Simulation summary

CuMgZnInTe4 (space group I-4); HSE06 hybrid DFT; computed bandgap energy: 1.49 eV
BaAg3GaSe4 (space group C2/m); r2SCAN meta-GGA; computed bandgap energy: 0.52 eV
Pb2CdS3 (space group Immm), +4.5% biaxial strain in the (001) plane, other dimensions held; HSE06 hybrid DFT; computed bandgap energy: 1.21 eV
ZnHg4Se2Te3 (space group I-4m2); HSE06 hybrid DFT; computed bandgap energy: 0.16 eV
tetragonal zircon BiVO4 (space group I41/amd); HSE06 hybrid DFT; computed bandgap energy: 3.73 eV
Y3Mg2VS8 (space group R-3m); HSE06 hybrid DFT; computed bandgap energy: 2.18 eV
CdAl2Se4 (space group I-42m), on the lattice of CuAl2Se4; HSE06 hybrid DFT; computed bandgap energy: 2.87 eV; vs observed: unstrained CdAl2Se4 (I-4): band gap 3.08 eV (13 K, optical energy gap)
SrPt2ZnIn (space group I-4m2); DFT (PBEsol); computed bandgap energy: 0.00 eV
CoPt2Ni9 (space group P-3m1), biaxially strained by +0.5% in the (0001) plane; HSE06 hybrid DFT; computed bandgap energy: 0.00 eV
TiCoAgCu (space group P4mm), at 2 GPa; HSEsol; computed bandgap energy: 0.00 eV
Zr2Ta2NbCo (space group C2/m), [001] axis strained uniaxially by +2%; LDA (VWN); computed bandgap energy: 0.00 eV
SnGe3O8 (space group Immm); HSE06 hybrid DFT; computed bandgap energy: 3.37 eV